compound  space group  case  functional  remark  result  experiment
Hf3TaN4  No. 123  -  r2SCAN  -  calculated electronic band gap 0.00 eV  -
Ba4TbSbO8  Cmmm  -  r2SCAN shifted to the HSE06 gap  -  static index of refraction (electronic only) 1.91; electronic contribution to the dielectric constant 3.66; index of refraction at 589 nm 1.95; birefringence Δn at long wavelengths 0.036; birefringence value (Δn) at λ = 589 nm 0.038; Abbe number 41  -
Mg5Au4Bi  No. 123  -  r2SCAN  -  imaginary part of the interband dielectric function at 3 eV 4.2; imaginary part of the interband dielectric function at 5 eV 3.6  -
Sr2NiRuO6  Fm-3m  -  r2SCAN  -  average spin moment per Ni atom including induced moments 2 μ_B; average spin moment per Ru atom including induced moments 1.99 μ_B  -
ZnGa2GeN4  No. 31  -  r2SCAN  -  mass per unit volume 6.07 g cm⁻³; formation energy with respect to competing phases -1 meV atom⁻¹; cohesive energy Ec 4.24 eV atom⁻¹  -
Pb5ZnSe6  No. 12  -  HSE06  -  volume 27.7 A^3/atom  -
K2TiF5  No. 62  -  r2SCAN+U  -  first-neighbor distance r(Ti–F) 1.91 angstrom; first-neighbor distance r(K–F) 2.68 angstrom  -
ZnPtTeO6  No. 102  at a temperature of 600 K  r2SCAN  -  median free path ℓ of the phonons that carry heat 26 nm; thermal-conductivity-weighted median phonon group velocity 3.2 km s⁻¹; median lifetime of heat-carrying phonons 7.3 ps  -
half-Heusler ScNiSb  -  Ni vacancy (V_Ni), at the chemical potential limit most favorable to the defect  r2SCAN with HSE06 band edges  -  defect formation energy at the valence band maximum (q = 0) 0.34 eV  -
SnP2Se3S3  No. 146  -  GW (G0W0 from r2SCAN)  -  calculated direct gap Eg^dir 1.90 eV; quasiparticle renormalization factor Z at the VBM 0.74; renormalisation factor Z at the conduction-band minimum 0.77; calculated Eg^SOC 1.72 eV; calculated smallest same-k valence-to-conduction gap with SOC 1.81 eV  -
ScFeGe  P-62m  -  r2SCAN  -  frequency-pressure slope of the highest phonon mode 3.4 cm-1/GPa; Grüneisen constant of the highest-frequency vibration 1.28; smallest Gruneisen parameter of phonon modes at 50 cm-1 and above 1.0; incompressibility 110 GPa  -
2H-tungsten disulphide  -  Nb substitutional on W complexed with the W vacancy (Nb_W–V_W)  r2SCAN  -  trap level Et − Ev (1-/2-) 0.52 eV  -
scheelite-type calcium selenate  -  conduction-band electrons  HSE06 with spin–orbit coupling  -  thermopower at 900 K for a doping level of 1e+18 cm⁻³ -555 μV K⁻¹; thermopower at 900 K for a doping level of 1e+19 cm⁻³ -358 μV K⁻¹; thermopower at 900 K for a doping level of 1e+20 cm⁻³ -174 μV K⁻¹  -
Cs2ZnZr2F12·6H2O  No. 14  -  r2SCAN  -  calculated electronic band gap 6.13 eV  -
beta-beryllia  -  Ru substitutional on Be (Ru_Be), sublattice concentration 1/16  DD-RSH-CAM  -  calculated largest eigenvalue gap in the neighborhood of the Fermi level 5.234 eV; calculated E_LUMO − E_HOMO 5.234 eV; total magnetization of the cell 2 μ_B; maximum site-projected spin moment 1.634 μ_B  undoped BeO (P63mc): band gap = 10.5 eV
C10H17NO  No. 2  -  r2SCAN+rVV10  -  ΔEf -0.13 eV atom⁻¹  -
Pu2N2F  No. 12  -  HSE06  -  calculated electronic band gap 0.46 eV  -
BaTiP2O8  No. 164  -  LDA+U  doubtful  direction-averaged hole mass mh (harmonic mean) 2.248 m_e  -
LiVO2(IO3)2  No. 14  -  r2SCAN  -  compression modulus 45 GPa  -
Sc3Ni2Zn9  Immm  -  r2SCAN  -  CIE L* 79; a* (CIELAB colour) 4; CIE b* 3; C* (CIELAB color) 5  -
Sc4RhPd2  Cmmm  -  r2SCAN  -  real part of the dielectric function at 633 nm -5.8; imaginary part of the dielectric constant at a wavelength of 633 nm 12  -
rhombohedral Sb2Te3(0001) with a hexagonal Cr2AlC(0001) overlayer  -  -  r2SCAN+rVV10  -  shortest nearest-neighbor distance across the interface 2.51 angstrom; interfacial dipole energy 0.47 eV  -
In(TeO3)Cl  No. 14  at a temperature of 600 K  r2SCAN+rVV10  -  median free path ℓ of the phonons that carry heat 27 nm; thermal-conductivity-weighted median phonon group velocity 2.5 km s⁻¹; median lifetime of heat-carrying phonons 8.8 ps  -
V6FeGa  Pm-3  -  r2SCAN  -  average spin moment per V atom including induced moments 0.36 μ_B; average spin moment per Fe atom including induced moments 1.46 μ_B  -
IrSCl  No. 156  -  HSE06  -  calculated direct gap Eg^dir 2.87 eV; calculated Eg^SOC 2.20 eV; calculated smallest same-k valence-to-conduction gap with SOC 2.34 eV  -
Gd5Au2Sb  No. 140  -  r2SCAN  -  intraband plasma frequency 2.18 eV; root-mean-square Fermi velocity 2.35 ×10⁵ m/s; product of resistivity and mean free path 27.4 ×10⁻¹⁶ Ω m²; minimum plasma frequency 1.65 eV; ħω_p (max) 2.40 eV; product of resistivity and electron mean free path along the most favourable axis 23.9 ×10⁻¹⁶ Ω m²  -
caesium dichlorobromide  No. 166  -  PBE0  -  volume 35.1 A^3/atom  -
Pd2CuP  No. 62  -  r2SCAN  -  resistivity–mean free path product along the worst axis 23.4 ×10⁻¹⁶ Ω m²  -
BiReO4  No. 15  -  r2SCAN  -  volume 13.3 A^3/atom  BiReO4 (Cmcm): volume = 13.20 Å³/atom (diffraction)
MnCo2Ga8  No. 65  -  r2SCAN  -  modulus of elasticity in shear 54 GPa; elastic modulus 135 GPa  -
Fr2CuF6  No. 139  -  r2SCAN  -  zz component of the Fr electric-field-gradient tensor in its principal axis system -0.65 ×10²¹ V/m²; ηQ(Fr) 0.00; zz component of the Cu electric-field-gradient tensor in its principal axis system 14.5 ×10²¹ V/m²; ηQ(Cu) 0.00; size of the Cu NMR quadrupolar coupling CQ 76.9 MHz; Cu NQR frequency ν_NQR (highest line) 38.4 MHz  -
(0001)-oriented Ti6Bi2N surface  No. 164  9.6 Å thick film  r2SCAN  -  density of states N(E) averaged over approximately EF ± 0.2 eV 1.162 states/eV per atom  -